formula & space group & case & experiment & functional & remark & result \\
\hline
monoclinic NpSrLi$_2$Cl$_8$ & No. 10 & - & - & r²SCAN+U & - & absolute local spin moment on Np including SOC 2.71 μ_B; total spin magnetic moment with spin-orbit coupling 2.88 μB per formula unit \\
tetragonal Fe$_2$BeSi & No. 123 & - & - & PET-OMat-S (machine-learned potential) & - & V/N 9.8 Å³ per atom \\
orthorhombic Sn$_3$InY$_4$ & No. 25 & - & - & r2SCAN & - & V$_{zz}$ at the In nucleus -10.7 ×10²¹ V/m²; In quadrupolar asymmetry parameter η$_Q$ 0.53; In quadrupolar coupling constant C$_Q$ (absolute value) 200 MHz; frequency of the uppermost In NQR line 32.6 MHz \\
rock-salt InN & - & - & - & optB88-vdW & - & electronic density of states near the Fermi level (within about 0.2 eV) 0.158 states/eV per atom; mean Fermi velocity ⟨v$_F$⟩ 2.732 10⁵ m/s \\
beta-Si$_3$N$_4$ & - & complex formed by oxygen incorporated on the nitrogen sublattice and oxygen incorporated on the nitrogen sublattice (O$_\text{N}$–O$_\text{N}$) & - & HSE06 & the host may rearrange around O_N(-1) & binding energy E$_b$ for (O$_\text{N}$-O$_\text{N}$)$^{0}$ formed from O$_\text{N}^{-1}$ + O$_\text{N}^{+1}$ (positive if bound) 1.24 eV \\
ZnP2N4 & R-3 & - & - & r2SCAN & - & average self-force constant of Zn 193 N/m; average self-force constant of P 752 N/m; average self-force constant of N 453 N/m \\
C11H18N4S3 & P21 & - & - & r²SCAN+rVV10 & - & calculated electronic band gap 2.64 eV \\
trigonal AuNi$_2$Te$_3$ & No. 164 & - & - & r2SCAN & - & minimum Ni–Te interatomic distance 2.48 Å; minimum Ni–Au interatomic distance 2.72 Å \\
C9H27Ge4 & R-3 & - & - & r²SCAN+rVV10 shifted to the HSE06 gap & - & long-wavelength limit of the optical refractive index n$_∞$ 1.74; high-frequency dielectric constant 3.04; refractive index at a wavelength of 589 nm 1.78; optical birefringence (λ → ∞) 0.016; optical birefringence at 589 nm 0.021; Abbe number (ν$_d$) 27 \\
orthorhombic Li$_6$NBr$_3$ & No. 73 & hydrogen interstitial defect (H$_\text{i}$), in the growth that favours it most & - & r²SCAN with HSE06 band edges & - & defect formation energy at mid-gap -0.09 eV \\
BeICl & C2/m & - & - & r²SCAN+rVV10 & - & conduction-band effective mass 0.95 m0 \\
alpha-Zn$_2$BaAs$_2$ & No. 62 & - & a = 10.01, b = 4.246, c = 10.91 Å (diffraction, on the paper's own axes) & B3LYP & - & a 10.335 Å; lattice constant b 4.327 Å; unit cell dimension c 11.063 Å \\
orthorhombic Bi$_2$MgCaBa & No. 36 & - & - & r²SCAN and r²SCAN+rVV10 & - & high-frequency dielectric constant 10.7; lattice contribution to the static dielectric constant 7.42; RI 3.28; birefringence Δn 0.013; sub-gap reflectivity R 0.284; optical polarizability 31.6 Å³ per formula unit \\
monoclinic LiCsGeP$_2$ & No. 12 & - & - & r²SCAN+rVV10 & - & average Bader volume of Cs 38.3 Å^3; average Bader volume of Li 3.4 Å^3; average Bader volume of Ge 17.5 Å^3; average Bader volume of P 33.4 Å^3 \\
rhombohedral In$_2$B$_3$P$_4$As & No. 160 & - & - & PBEsol & - & lowest zone-center optical phonon frequency (negative if imaginary) 26.76 1/cm \\
Mg2CdTe3 & Cc & (010) surface & - & r²SCAN+rVV10 & - & γ$_{surf}$ 0.42 J/m2 \\
zircon-type CrTbO$_4$ & - & - & volume 13.44 Å³/atom (diffraction) & r2SCAN & - & V/N 13.3 Å³ per atom \\
ZnGaAsS & R3m & - & - & r2SCAN & - & valence-band hole effective mass within the ab plane 0.29 m0; c-axis hole effective mass 2.0 m0 \\
Rb₃Pu₃NbS₈ & #166 & - & - & HSE06 & - & calculated direct gap E$_g$^dir 1.20 eV \\
tetragonal Pd$_2$CuV & No. 123 & - & - & vdW-DF3-opt2 & - & electronic density of states near the Fermi level (within about 0.4 eV) 0.873 states/eV per atom \\
hexagonal In$_6$PdGe$_2$ & No. 189 & - & - & HSE06 & - & calculated electronic band gap 0.00 eV \\
tetragonal RhCaAs & No. 109 & - & - & r2SCAN & - & V$_{zz}$ at the As nucleus -4.16 ×10²¹ V/m²; As quadrupolar asymmetry parameter η$_Q$ 0.93; As quadrupolar coupling constant C$_Q$ (absolute value) 31.3 MHz; frequency of the uppermost As NQR line 17.7 MHz \\
hexagonal Nb$_2$Sr$_4$O$_9$(0001) slab & No. 176 & - & - & r2SCAN & - & VBM depth below vacuum 3.80 eV \\
cubic FeBi$_3$Ba$_4$O$_{12}$ & No. 229 & - & - & r²SCAN+U & - & V$_{zz}$ at the Ba nucleus -5.26 ×10²¹ V/m²; Ba quadrupolar asymmetry parameter η$_Q$ 0.00; Ba quadrupolar coupling constant C$_Q$ (absolute value) 30.0 MHz; frequency of the uppermost Ba NQR line 15.0 MHz; V$_{zz}$ at the Bi nucleus -2.02 ×10²¹ V/m²; Bi quadrupolar asymmetry parameter η$_Q$ 0.00 \\